Pm3̄m ScPt₃ (111) grown on P6̄m2 WN (0001)
functional: r2SCAN+rVV10
ideal work of separation: 5.90 J m⁻²
shortest nearest-neighbor distance across the interface: 2.70 Å
contact potential difference (CPD): -0.38 eV

PdPtCuIn (Pmmm)
functional: r²SCAN
bare intraband plasma frequency ħω_p: 5.18 eV
minimum unscreened ħω_p over polarizations: 4.26 eV
localised surface plasmon Q factor (−ε1/ε2) for 633 nm light: 0.37
fraction of incident sunlight absorbed by an opaque specimen: 35 %
visible transmittance T_vis at a film thickness of 10 nm: 26 %
hyperbolic spectral bandwidth Δ(ħω): 0.00 eV

BiSI (P3m1)
functional: RS-DDH+SOC
theoretical smallest direct gap: 1.569 eV
experimental value: BiSI (Pnma): smallest direct gap = 1.63 eV (room-temperature photoluminescence peak)

ZrTa₃O₆ (R3̄)
functional: r²SCAN
electron band mass: 2.61 m_0

SrNi2V2O8 (I41cd), at 300 K
functional: r2SCAN+U
frequency ω at which the normalized cumulative κL of 100 nm grains reaches 50%: 57 cm⁻¹
frequency ω at which the normalized cumulative κL of 100 nm grains reaches 90%: 244 cm⁻¹

amorphous Si59B23Al13Zr5 oxynitride with 58% N
functional: r2SCAN with HSE06's shift
remark: a learned potential made the glass
theoretical Tauc gap: 3.775 eV
refractive index at a wavelength of 633 nm: 1.843

Au8CuAgIn2 (Pmma), 2 + 2 superlattice
functional: HSE06
formation energy from the elements: -0.10 eV per atom

Pd₁₂AlSb₃ (P4/mmm)
functional: r²SCAN
Pd 4d partial density of states at the Fermi level per eV per Pd atom: 0.34
Al 3p partial density of states at the Fermi level per eV per Al atom: 0.16
Sb 5s partial density of states at the Fermi level per eV per Sb atom: 0.046
Sb 5p partial density of states at the Fermi level per eV per Sb atom: 0.68